Computed values

cubic lithium magnesium arsenide (LiMgAs) [F-43m], at 20 GPa by LDA → calculated E_g (direct) 3.200 eV
HfZrTi2S8 [C222] by PBE0 → calculated E_g (direct) 1.187 eV
rhombohedral indium aluminum nitride (InAlN2) [R3m], -0.8% biaxial strain in the (0001) plane by HSE06@PBE → calculated E_g (direct) 1.907 eV; vs experimental value: Al0.5In0.5N (alloy, wurtzite, P63mc): optical gap 2.56 eV (film, sputtered on sapphire, degenerate n-type 10^20-10^21 cm-3, Burstein-Moss shifted)
tetragonal cadmium zinc sulfide (CdZnS2) [P-4m2], +0.5% biaxial strain in the (110) plane by GW (G₀W₀@PBE) → calculated E_g (direct) 2.158 eV
tetragonal silver zinc tin sulfide (Ag2ZnSnS4) [I-42m] by PBE0@PBE → calculated E_g (direct) 2.013 eV
tetragonal potassium cadmium chloride (K2CdCl4) [I4/mmm] by vdW-DF2 → calculated E_g (direct) 2.905 eV
trigonal gallium aluminum arsenide (Ga2AlAs3) [P3m1], (11-20) surface, 4.0 Å film by PBEsol → calculated E_g (direct) 1.761 eV
2H-SnS2 [P-3m1], +2% biaxial strain in the (0001) plane by GW (G₀W₀@PBE) → calculated E_g (direct) 1.877 eV; vs experimental value: unstrained SnS2 (P-3m1): smallest direct gap 2.88 eV (optical measurement)
tetragonal scandium gallium nitride (Sc2GaN3) [I4/mmm], on the lattice of Sc2AlN3 by TPSS → calculated E_g (direct) 0.438 eV
orthorhombic barium strontium zirconium oxide (BaSrZr2O6) [Pmm2] by PBE0 → calculated E_g (direct) 5.867 eV
MgO [Fm-3m] by HSE06@PBE → calculated E_g (direct) 6.465 eV; vs experimental value: band gap 7.8 eV (rock-salt, approximate)
monoclinic bismuth bromide (BiBr3) [C2/m], 2D slab, 1 layer by r2SCAN+D3(BJ) → calculated E_g (direct) 3.514 eV
monoclinic InSe [C2/m], 2D slab, 2 layers by HSE06@PBE → calculated E_g (direct) 2.271 eV; vs experimental value: bulk InSe (hexagonal layered): smallest direct gap 1.4 eV
trigonal Ge5Sn3 [P3m1], -3.6% uniaxial strain along [0001], other dimensions held by PBE0 (remark: doubtful: the step to a band edge, which was taken from another method's bands, may not hold here) → calculated E_g (direct) 0.718 eV
tetragonal SrZrO3 [I4/mcm] by PBEsol → calculated E_g (direct) 3.732 eV
hexagonal La2O3 [P-3m1], at 10 GPa by PBE0@PBE → calculated E_g (direct) 6.466 eV; vs experimental value: La2O3 (C-form, Ia-3): optical gap 5.6 eV (film, onset of strong absorption, UV absorption edge)
wurtzite CdTe by PBEsol → calculated E_g (direct) 0.683 eV; vs experimental value: CdTe (P63mc): band gap 1.47 eV (film, UV-Vis absorption)
zinc-blende GaAs [F-43m], -4.5% biaxial strain in the (111) plane by r2SCANh → calculated E_g (direct) 1.540 eV; vs experimental value: unstrained GaAs (cubic, F-43m): band gap 1.4 eV (298 K)
monoclinic Sn2GeSi3N8 [Pm], +0.5% biaxial strain in the (001) plane by HSE06@PBE → calculated E_g (direct) 3.416 eV
rock-salt PbTe [Fm-3m] by PBEsol0 → calculated E_g (direct) 1.520 eV; vs experimental value: smallest direct gap 0.32 eV (rocksalt, 300 K, direct)
layered LiRhO2 by GW (G₀W₀@PBEsol) → calculated E_g (direct) 2.598 eV
Ga4P3Sb [R3m] by HSE06+D4 → calculated E_g (direct) 0.497 eV
cubic titanium oxide (TiO2) [Fd-3m], -0.75% biaxial strain in the (110) plane by GLLB-SC → calculated E_g (direct) 5.761 eV; vs experimental value: unstrained TiO2 (anatase, I41/amd): smallest direct gap 3.5 eV
sphalerite-type CdSe by LDA → calculated E_g (direct) 0.538 eV; vs experimental value: band gap 1.7 eV (zincblende, 300 K)
rhombohedral gallium aluminum nitride (GaAlN2) [R-3m] by PBE → calculated E_g (direct) 2.837 eV
zinc-blende ZnS [F-43m], at 2.5 GPa by rSCAN → calculated E_g (direct) 2.856 eV; vs experimental value: ZnS (zincblende, F-43m) at ambient pressure: band gap 3.7 eV (300 K)
rock-salt BaSe [Fm-3m] by GW (G₀W₀@PBE) → calculated E_g (direct) 3.283 eV; vs experimental value: smallest direct gap 3.66 eV (NaCl type, single crystal, 2 K, direct gap at X point)
zinc-blende CdS, at 2 GPa by HSE06 → calculated E_g (direct) 1.935 eV; vs experimental value: CdS (zincblende, F-43m) at ambient pressure: band gap 2.4 eV (300 K, direct)
trigonal AlB2N2P [P3m1], +0.75% biaxial strain in the (0001) plane by PBE0 → calculated E_g (direct) 3.109 eV
tetragonal Si2GeSn [P-4m2], -1% biaxial strain in the (001) plane by PBEsol (remark: doubtful: the gap is so narrow that the bands may be crossed or inverted) → calculated E_g (direct) 0.199 eV
cubic potassium bromide (KBr) [Fm-3m], on the lattice of RbBr by GW (G₀W₀@PBE) → calculated E_g (direct) 6.823 eV; vs experimental value: unstrained KBr (rock-salt, Fm-3m): band gap 7.5 eV (approximate)
monoclinic yttrium gallium nitride (YGaN2) [Cm], on the lattice of InGaN2 by HSE06@PBE → calculated E_g (direct) 3.179 eV